First-principles data

Compound & Symmetry & Case & Method & Mean atomic volume [Å3/atom] & experiment \\
\hline
Be$_{2}$PdBr$_{6}$ & C2/m & - & optB86b-vdW & 27 & - \\
CeGdH$_{2}$Br$_{4}$ & P$\bar{6}$m2 & - & r²SCAN+rVV10 & 24 & - \\
C$_{10}$H$_{4}$O$_{2}$Se$_{4}$ & P$\bar{1}$ & - & HSE06+D3 & 15 & - \\
LaScMg6 & P4/mmm & - & r²SCAN & 26 & - \\
Al$_{3}$BP$_{4}$ & P$\bar{4}$m2 & - & MS0 & 18 & - \\
Rb$_{2}$K$_{2}$HgAs$_{2}$ & R$\bar{3}$m & - & r²SCAN+rVV10 & 40 & - \\
Mg$_{3}$Y$_{3}$RhAgZn & P$\bar{6}$ & - & PBEsol & 22 & - \\
RaSn(BO$_{3}$)$_{2}$ & R$\bar{3}$ & - & r²SCAN & 13 & - \\
chromium(VI) fluoride & R$\bar{3}$ & at 2 GPa & rVV10 & 12 & - \\
Cs3Bi7Se12 & Cm & - & r²SCAN+rVV10 & 33 & volume 33.29 Å³/atom (293 K, diffraction) \\
Co$_{3}$Al$_{4}$ & R$\bar{3}$m & - & PET-OMat-S (machine-learned potential) & 13 & - \\
Sr$_{2}$AgSn & P4/mmm & - & r²SCAN & 31 & - \\